K2HCl (space group P4/mmm, No. 123)
functional: PET-OMAD-S (machine-learned potential)
volume: 27.9 Å³/atom

CaGeF6 (space group P4_2/mcm, No. 132)
functional: r2SCAN meta-GGA
volume: 12.1 Å³/atom

B2 RuGa (space group Pm-3m, No. 221)
functional: MACE-MPA-0 (machine-learned potential)
bulk modulus: 189 GPa

Al6Ga2Te3Se5 (space group Pm, No. 6)
functional: MACE-MPA-0+D3(BJ) (machine-learned potential)
volume: 26.6 Å³/atom

OH2SeCl2 (space group P1)
functional: r2SCAN+rVV10
density: 2.67 g/cm³
energy above competing phases: 96 meV/atom
cohesive energy: 2.80 eV/atom

NbMoN2 (space group P6_3/mmc, No. 194)
functional: r2SCAN+SOC
formation energy: -0.89 eV/atom

rock salt scandium arsenide
functional: DFT (PBE)
density of states within about 0.2 eV of the Fermi level: 0.137 states/eV per atom
Drude plasma energy (mean over directions): 2.887 eV
resistivity times mean free path, ρλ (mean over directions): 41.93 10⁻¹⁶ Ω m²

Ni7O8 (space group Fm-3m)
functional: r2SCAN meta-GGA
density: 6.36 g/cm³
cohesive energy: 4.84 eV/atom

NiGa2 (space group P-3m1, No. 164), on the lattice of NiAl2
functional: DFT (PBE)
lowest optical phonon at the zone centre (negative if imaginary): 69.31 cm⁻¹

antifluorite lithia, +2.25% shear strain between [001] and [110]
functional: PET-OMat-S (machine-learned potential)
remark: without LO-TO splitting
highest zone-center phonon: 531 cm-1
experiment: unstrained Li2O (antifluorite, Fm-3m): highest zone-centre phonon 520 cm⁻¹ (powder, Raman spectroscopy)

IrVCl6 (space group R-3, No. 148)
functional: r2SCAN+U
largest atomic moment: 1.78 μB
magnetisation: 0.00 T
lead of parallel spins over the best other order: -1.2 meV per magnetic atom

Ta2CrCAs (space group Cmcm, No. 63)
functional: r2SCAN meta-GGA
theoretical band gap: 0.00 eV